First-principles data

Within DFT-r2SCAN, Ga2AgSr (Cmcm, No. 63) is found to have a volume-specific absorption cross-section σ_abs/V of a small sphere in H₂O (400–700 nm) of 19 μm²/μm³ and a volume-specific absorption cross-section σ_abs/V of a small sphere in H₂O (700–1350 nm) of 4.5 μm²/μm³. Within DFT-r2SCAN, CsGeF5 (Imma, No. 74) is found to have a F 2p orbital occupancy per atom of 5.6 and an occupied F 2p band centre relative to the VBM of -1.71 eV. SrCmAtO6 (P-31c, No. 163) was studied in DFT-r2SCAN, where its E_hull equals 115 meV/atom, its D_calc equals 7.14 g/cm³, its total magnetization equals 0.00 μB per formula unit and its ΔE_f with SOC equals -1.724 eV/atom. Within AFQMC on cohesion (with the RPA's size correction), Ga2SnTe (I-42d) is found to have an AFQMC cohesive energy of 3.11 eV/atom and a correlation share of E_coh of 49 %. Sn4NiCo (R-3m, No. 166) was studied in DFT (LDA) (remark: doubtful: it includes the strain energy of another functional's geometry), where its formation energy per atom equals -0.2 eV/atom. Within DFT-r2SCAN, CuY2Si3 (P6/mmm, No. 191) is found to have a V_zz(Cu) of -1.53 ×10²¹ V/m², a Cu quadrupolar asymmetry parameter η_Q of 0.00, a Cu quadrupolar coupling constant C_Q (absolute value) of 8.14 MHz, a highest Cu NQR frequency of 4.07 MHz, a V_zz(Si) of 1.81 ×10²¹ V/m² and a Si quadrupolar asymmetry parameter η_Q of 0.19. Within r2SCAN0, trigonal trimagnesium dibismuthide is found to have a polycrystalline shear modulus G of 17.2 GPa, a polycrystalline Young's modulus E of 45.6 GPa, an orientation-averaged Poisson's ratio of 0.325, an elastic stiffness coefficient c11 of 74.9 GPa, an elastic stiffness coefficient c12 of 37.4 GPa and an elastic stiffness coefficient c13 of 21.1 GPa. Experiment gives it a shear modulus of 13.4 GPa (resonant ultrasound spectroscopy) and a Young's modulus of 36 GPa (by resonant ultrasound spectroscopy). Within DFT-HSE06, ZnRu2Nb (Fm-3m, No. 225) is found to have a bulk modulus B_0 of 242 GPa. Within DFT-r2SCAN, the CuNi3Co2(101) surface (P4/mmm, No. 123) (terminated by CoNi over NiCu) is found to have an outward shift δz of outer Ni atoms with respect to mid-slab of -0.11 Å and an outward shift δz of outer Co atoms with respect to mid-slab of -0.15 Å. Au2Ca4AsP (P2/m, No. 10) was studied in PET-OMat-S (machine-learned potential) (remark: without LO-TO splitting), where its highest optical phonon frequency at Γ equals 257 1/cm. the Zr5Hf2B4N4(01-15) surface (R-3m, No. 166) was studied in DFT-r2SCAN, where its work function equals 3.3 eV. GaPSeS3 (P1, No. 1) (temp. 300 K) was studied in DFT-r2SCAN, where its wavenumber below which modes carry 50% of the heat in a polycrystal with 100 nm grains equals 55 1/cm and its wavenumber below which modes carry 90% of the heat in a polycrystal with 100 nm grains equals 108 1/cm. ZrTeSe (P3m1, No. 156) was studied in r2SCAN+rVV10, where its g(E_F) equals 0.063 per eV per atom. Within DFT-PBEsol, the (100) surface of NbPd (C2/m) (18.1 Å film) is found to have a density of states within about 0.2 eV of the Fermi energy of 0.893 states/eV per atom. Within Stillinger-Weber (force field), Zn2Hg2STe2Se (Pm, No. 6) is found to have a min. optical phonon freq. at Γ (imag. as negative) of 50.74 1/cm. Within DFT-r2SCAN, AlPtPdY (P-3m1, No. 164) (remark: metallic, and in good metals electrons carry most of the heat) is found to have a bulk-to-shear modulus ratio of 2.78, a speed of sound (longitudinal) of 4.43 km s⁻¹, a S-wave velocity V_S of 2.18 km s⁻¹, a mean acoustic wave velocity of 2.45 km s⁻¹, a θ_Debye of 275 K and a minimal lattice thermal conductivity (k_min) of 0.70 W/mK. N-type conduction in monazite-type calcium selenate was studied in r2SCAN with spin–orbit coupling, where its absolute Seebeck coefficient S(T = 900 K) at doping level N = 1e+18 cm⁻³ equals -564 μV/K, its absolute Seebeck coefficient S(T = 900 K) at doping level N = 1e+19 cm⁻³ equals -367 μV/K and its absolute Seebeck coefficient S(T = 900 K) at doping level N = 1e+20 cm⁻³ equals -181 μV/K. C12H12Cl4N2O2Pu (P-1, No. 2) was studied in r2SCAN+rVV10, where its depth of the opposite-spin VBM below the overall VBM equals 0.14 eV and its opposite-spin CBM relative to the overall CBM equals 0.30 eV. Holes in LiScGeO4 (Pnma) was studied in r2SCAN with spin–orbit coupling, where its absolute Seebeck coefficient S(T = 600 K) at doping level N = 1e+18 cm⁻³ equals 779 μV/K, its absolute Seebeck coefficient S(T = 600 K) at doping level N = 1e+19 cm⁻³ equals 580 μV/K, its absolute Seebeck coefficient S(T = 600 K) at doping level N = 1e+20 cm⁻³ equals 383 μV/K and its absolute Seebeck coefficient S(T = 600 K) at doping level N = 1e+21 cm⁻³ equals 190 μV/K. Within DFT-r2SCAN, CrNiBaS3 (Cmcm, No. 63) is found to have a V_zz(Ba) of -6.63 ×10²¹ V/m², a Ba quadrupolar asymmetry parameter η_Q of 0.64, a Ba quadrupolar coupling constant C_Q (absolute value) of 37.8 MHz, a highest Ba NQR frequency of 20.2 MHz, a V_zz(Ni) of -9.25 ×10²¹ V/m² and a Ni quadrupolar asymmetry parameter η_Q of 0.05. W3HgO9 (P63cm, No. 185) was studied in DFT-HSE06 (remark: with spin-orbit coupling), where its E_compound − E_competing phases equals 54 meV/atom. Within r2SCAN with HSE06 band edges, an O vacancy defect in W2Ba3O9 (R-3m, No. 166) (18h site at (0.16, 0.84, 0.56)) (remark: further charges may be stable; By its imaginary polar vibration the perfect crystal would distort at 0 K, and these numbers are for the undistorted form) is found to have a 300 K emission peak width (FWHM) for capture of a VBM hole by the +1 charge state of 0.73 eV. Within DFT-r2SCAN, Al3Cu2Co (P4/mmm, No. 123) is found to have a product of resistivity and electron mean free path along the least favourable axis of 19.6 ×10⁻¹⁶ Ω m² and a current spin polarization of 29 %. Sn2ZnAu2 (P21/m, No. 11) was studied in DFT-r2SCAN, where its atomic volume equals 21 Å³ per atom. Within DFT-r2SCAN, IrMg2Y (Cmcm, No. 63) is found to have an Y 4d PDOS at E_F (states/eV/Y atom) of 0.85 and an Ir 5d PDOS at E_F (states/eV/Ir atom) of 0.45. Within DFT-HSE06, C14H8AgN3O3 (P-1, No. 2) is found to have a computed minimum direct energy gap of 2.84 eV and a computed band gap including spin-orbit coupling of 2.83 eV. Holes in LaY2In3Te6 (C2/m) was studied in r2SCAN with spin–orbit coupling (remark: The undoped crystal's own electrons and holes change the coefficient by 10 μV/K or more up to 10¹⁸ per cm³ at 300 K, up to 10¹⁹ at 600 K and up to 10¹⁹ at 900 K, and the second set's often at heavier doping and lower temperature too. Those values hang on the gap, and on giving electrons and holes the same relaxation time. r2SCAN usually makes a gap too narrow. HSE06 gives these bands a gap of 0.28 eV), where its absolute Seebeck coefficient S(T = 900 K) at doping level N = 1e+18 cm⁻³ equals 55 μV/K, its absolute Seebeck coefficient S(T = 900 K) at doping level N = 1e+19 cm⁻³ equals 84 μV/K and its absolute Seebeck coefficient S(T = 900 K) at doping level N = 1e+20 cm⁻³ equals 86 μV/K. Mn3Cr2V (P4/mmm, No. 123) was studied in DFT-r2SCAN, where its single-crystal elastic constant C11 equals 177 GPa, its single-crystal elastic constant C12 equals 48.8 GPa, its single-crystal elastic constant C13 equals 44.1 GPa, its single-crystal elastic constant C33 equals 200 GPa, its single-crystal elastic constant C44 equals 86.3 GPa and its single-crystal elastic constant C66 equals 85.8 GPa. V2MgO4 (P1, No. 1) was studied in r2SCAN+U, where its splitting between the top valence band and the next same-spin band equals 0.01 eV. Within DFT-HSE06, a N substitutional on Te in Al2TeSe2 (I41md, No. 109) is found to have a charge-state transition level (-1/0) referenced to the VBM of 1.09 eV and a charge-state transition level (-1/0) under the CBM of 2.19 eV. Within DFT-r2SCAN, largely disordered Mg3Pt on amorphous Al2O3 with 2 O/nm² between them (remark: a learned potential made the glass; this method failed its lab check) is found to have a WF_eff of 3.560 eV. Within DFT-HSE06, Cs2Mo4O13 (P-1) is found to have a computed minimum direct energy gap of 4.62 eV and a computed band gap including spin-orbit coupling of 4.61 eV.